Calculated properties

tetragonal sodium tantalum oxide in P4/mbm | r2SCAN meta-GGA | volume per atom 11.9 Å³/atom [expt.: NaTaO3 (Pnma): volume 12.54 Å³/atom (diffraction)]
gamma-Ag2WO4 in Fd-3m | r2SCAN meta-GGA | volume per atom 14.6 Å³/atom
InSe₃ in P1 | r2SCAN meta-GGA | volume per atom 30.5 Å³/atom
Sc2NpO6 in P42/mnm | r2SCAN+U | volume per atom 12.8 Å³/atom
In₄NP₂As in Pmm2 | OFR2 | volume per atom 23.1 Å³/atom
Y3Si in Pm-3m | r2SCAN meta-GGA | volume per atom 25.2 Å³/atom
CsLaTe2 in R-3m | optB88-vdW | volume per atom 43.6 Å³/atom
rock salt tin(II) telluride | HSE06 hybrid DFT | volume per atom 32.1 Å³/atom [expt.: volume 31.45 Å³/atom (diffraction)]